crystal & space group & system & functional & remark & result & experiment \\
\hline
MgCN$_{2}$ & P6$_{3}$/mmc, no. 194 & - & r2SCAN & - & static k value 8.1 & - \\
defect chalcopyrite CdAl$_{2}$Te$_{4}$ & - & Al-on-Cd antisite defect & HSE06 & further charges may be stable & charge-state transition level (+/-) referenced to the VBM 2.22 eV; charge-state transition level (+/-) under the CBM 0.35 eV & - \\
ZrSnF6 & P2/c & (010) surface, ending in Sn over 2 F, from the bulk band edges & HSE06 & - & surface electron affinity 1.70 eV & - \\
Y$_{2}$Mn$_{2}$O$_{7}$ & Fd$\bar{3}$m, no. 227 & - & r2SCAN with the gap of HSE06, with independent particles & - & film extinction coefficient at 365 nm 0.79; thin-film refractive index (n) at λ = 365 nm 3.39 & - \\
ZrZn3 & Pmmn & - & r2SCAN & - & ρ × λ (worst axis) 18.8 ×10⁻¹⁶ Ω m² & - \\
Ag$_{2}$ZrTi$_{2}$S$_{6}$ & P$\bar{3}$1m, no. 162 & - & r2SCAN & - & calculated E$_{gap}$ 0.00 eV & - \\
CaS2 & C2/c & - & MACE-MPA-0 (machine-learned potential) & - & min. optical phonon freq. at Γ (imag. as negative) 85.94 cm⁻¹ & - \\
BaB$_{2}$S$_{4}$ & P2$_{1}$/c, no. 14 & 300 K & r2SCAN & - & phonon frequency at which cumulative κ$_{lat}$ reaches 50% of the total 41 cm⁻¹; phonon frequency at which cumulative κ$_{lat}$ reaches 90% of the total 285 cm⁻¹ & - \\
Ti2AsSe6 & C2/m & - & r2SCAN+rVV10 & - & ρ × λ (worst axis) 227 ×10⁻¹⁶ Ω m² & - \\
murdochite-type Mg$_{6}$MnO$_{8}$ & - & - & PBEsol+DMFT & - & maximum long-time d-shell magnetic moment in the paramagnetic phase 2.989 μB; maximum short-time (τ = 0) d-shell moment 3.190 μB & - \\
YPdGe$_{2}$ & R$\bar{3}$m, no. 166 & - & r2SCAN & - & ρ × λ (worst axis) 19.8 ×10⁻¹⁶ Ω m² & - \\
BaSm2CuO5 & Pnma & - & PBE+D3 & - & average volume per atom 14.4 Å^3/atom & volume = 14.42 Å³/atom (diffraction) \\